Simulation summary

scandium silicide (Sc3Si) (No. 62) was studied in r²SCAN, where its Sc-3d N(EF) per eV per Sc atom equals 0.63 and its Si-3p N(EF) per eV per Si atom equals 0.083.
Ca2Ni3Sn intermetallic (No. 166) was studied in r²SCAN, where its stiffness matrix element C11 equals 144 GPa, its stiffness matrix element C12 equals 44.6 GPa, its stiffness matrix element C13 equals 65.4 GPa, its stiffness matrix element C33 equals 160 GPa, its stiffness matrix element C44 equals 26.7 GPa and its stiffness matrix element C14 equals 6.8 GPa.
Within r²SCAN, LiNbO3-type zinc metatitanate (No. 161) (remark: signs depend on the cell's orientation) is found to have a piezoelectric matrix element e15 (stress-charge form) of 1.85 C/m2, a piezoelectric matrix element e22 (stress-charge form) of 1.60 C/m2, a piezoelectric matrix element e31 (stress-charge form) of 0.78 C/m2 and a piezoelectric matrix element e33 (stress-charge form) of 2.70 C/m2.
C7H7CuINO (P212121) was studied in r²SCAN+rVV10, where its stiffness matrix element C44 equals 12.3 GPa, its stiffness matrix element C55 equals 3.5 GPa and its stiffness matrix element C66 equals 3.8 GPa.
Within GGA-PBEsol, the (101) surface of MoPt5Cu4 intermetallic (No. 123) (t_film = 10.9 Å) is found to have a WF of 5.10 eV.
BaFeSi4O10 (P4/ncc) was studied in r²SCAN+U, where its density ρ equals 3.35 g/cm³ and its energy relative to the most stable decomposition products equals -1 meV atom⁻¹. As measured, it has a density of 3.33 g/cm³ (gillespite).
Ca4PBr5 (C2/m) was studied in r²SCAN+rVV10, where its shear modulus G equals 16.3 GPa, its Young's modulus equals 40.6 GPa, its ν equals 0.24, its density ρ equals 3.28 g/cm³, its inverse volume compressibility equals 25.8 GPa and its universal elastic anisotropy index equals 0.93.
Within revPBE, Reuss's bound, as under hydrostatic pressure, rhenium tetraboride (No. 194) is found to have a bulk elastic modulus of 293 GPa.
Within HSE, the La_Zr–Ca_Zr complex in monoclinic zirconium oxide (No. 14) (remark: the host may rearrange around Ca_Zr–La_Zr(+2)) is found to have a metastable trap level Et − Ev (2+/+) of 0.38 eV and a metastable trap depth Ec − Et (2+/+) of 4.83 eV.
Within r²SCAN+rVV10, ZrIBr (No. 11) is found to have an E_exf per unit area of 15.5 meV Å⁻², an E_exfoliation of 63 meV atom⁻¹ and an interlayer binding energy for an energetically more favourable stacking of 15.7 meV Å⁻².
Within r²SCAN+rVV10, Ba7As4O (No. 12) is found to have a bulk elastic modulus of 30 GPa.
calcium zinc oxysulfide (No. 186) was studied in HSE, where its calculated energy band gap equals 4.04 eV. Measurements on CaZnOS (P63mc) find a band gap of 4.27 eV (powder, diffuse reflectance).
Within rVV10, C2H9N4O4As (Cc) is found to have a formation energy from the elements of -0.60 eV/atom.
Within r²SCAN, titanium nickel antimonide (Ti2NiSb) (No. 11) is found to have an atomic volume of 17.0 Å³/atom.
The (100) surface of Ta4C3N (Pm-3m) was studied in r²SCAN, where its surface energy γ equals 1.57 J m⁻².
Within HSE06 + spin-orbit coupling, holes in the valence band of LiMg2Ga intermetallic (No. 225) is found to have a thermoelectric power at 300 K and a carrier density of 1e+18 cm⁻³ of -4 μV K⁻¹, a thermoelectric power at 300 K and a carrier density of 1e+19 cm⁻³ of -4 μV K⁻¹, a thermoelectric power at 300 K and a carrier density of 1e+20 cm⁻³ of -3 μV K⁻¹ and a thermoelectric power at 300 K and a carrier density of 1e+21 cm⁻³ of 2 μV K⁻¹.
N-type carriers in Ge2OF4 (No. 9) was studied in HSE06 + spin-orbit coupling, where its maximum power factor per unit relaxation time (PF/τ) at 300 K equals 6.8 ×10¹⁰ W/(m K² s), its maximum power factor per unit relaxation time (PF/τ) at 600 K equals 15 ×10¹⁰ W/(m K² s) and its maximum power factor per unit relaxation time (PF/τ) at 900 K equals 22 ×10¹⁰ W/(m K² s).
copper titanium oxide (CuTi2O5) (No. 15) was studied in r²SCAN, where its shear modulus G equals 70 GPa and its Young's modulus equals 185 GPa.
Within r²SCAN+rVV10, InGeAsS (No. 156) (300 K) is found to have a frequency below which phonons contribute 50% of κL of 58 1/cm and a frequency below which phonons contribute 90% of κL of 106 1/cm.
SrTiAsO (No. 186) was studied in r²SCAN, where its ⟨q_Bader⟩(Sr) equals 1.54 e, its ⟨q_Bader⟩(Ti) equals 1.58 e, its ⟨q_Bader⟩(As) equals -1.76 e and its ⟨q_Bader⟩(O) equals -1.36 e.
manganese vanadium oxide (Mn2VO5) (No. 15) was studied in r²SCAN+U and HSE06, where its wavenumber of the most intense infrared band equals 766 1/cm, its integrated molar absorption coefficient of the strongest IR band equals 2173 km/mol, its ΣI_IR equals 9422 km/mol and its ωLO,max equals 932 1/cm.
C16H14N2O4 (No. 2) was studied in r²SCAN+rVV10, where its stiffness matrix element C11 equals 30.7 GPa, its stiffness matrix element C12 equals 31.1 GPa, its stiffness matrix element C13 equals 17.9 GPa, its stiffness matrix element C22 equals 51.4 GPa, its stiffness matrix element C23 equals 18.8 GPa and its stiffness matrix element C33 equals 17.4 GPa.
Within r²SCAN+U, francium cobalt fluoride (Fr3CoF6) (No. 2) is found to have an energy above the convex hull of 0.0 meV atom⁻¹, a density ρ of 6.35 g/cm³ and a SOC-corrected formation energy of -2.672 eV/atom.
Ba3Ga3N5 (C2/c) was studied in r²SCAN shifted to the HSE06 gap, where its long-wavelength refractive index equals 2.39, its ε∞ equals 5.70, its 589 nm refractive index equals 2.54, its long-wavelength Δn equals 0.041, its birefringence Δn at 589 nm equals 0.043 and its direct absorption edge (α = 1 μm⁻¹) equals 2.74 eV.
Within r²SCAN, LaNiIr intermetallic (No. 12) is found to have a Fermi-level DOS including spin-orbit effects of 0.48 per eV per atom and a cohesive energy including spin-orbit coupling of 5.43 eV/atom.
calcium bismuth oxide (CaBiO3) (No. 146) (at 15 GPa) was studied in GGA-PBEsol, where its lowest q = 0 optical phonon frequency ν_opt (minus sign if imaginary) equals 120.2 1/cm, its average high-frequency dielectric constant equals 5.345, its isotropically averaged refractive index n(λ → ∞) equals 2.312 and its optical anisotropy Δn (ne − no) equals -0.047.
C10H9Mo2N3O8 (No. 2) was studied in r²SCAN+rVV10, where its stiffness matrix element C45 equals -9.8 GPa, its stiffness matrix element C46 equals 1.8 GPa and its stiffness matrix element C56 equals -0.1 GPa.
Within r²SCAN+U, Ca2Mo3O8 (P-1) is found to have a stiffness matrix element C24 of 2.3 GPa, a stiffness matrix element C25 of 13.7 GPa, a stiffness matrix element C26 of -5.9 GPa, a stiffness matrix element C34 of 5.6 GPa, a stiffness matrix element C35 of -4.6 GPa and a stiffness matrix element C36 of -0.5 GPa.
Ba2ZrTcO6 (Fm-3m) was studied in r²SCAN, where its largest magnetic moment from the spin density integrated over an atomic sphere equals 1.65 Bohr magnetons.
Within r²SCAN+rVV10, Ru(0001) in contact with LaOBr(001) (remark: this method failed a lab check: a work of adhesion's change between two substrates) is found to have a reversible work per unit area to separate the interface into two free surfaces of 0.55 J m⁻², a work of adhesion Wad (at most 2γ_metal) of 0.55 J m⁻² and an equilibrium contact angle of 146 deg.
Ti5ON4 (No. 71) was studied in r²SCAN, where its shear modulus G equals 174 GPa and its Young's modulus equals 432 GPa.
Within HSE, KZnGaSi3As2Se (P3m1) is found to have a calculated direct band gap of 0.22 eV.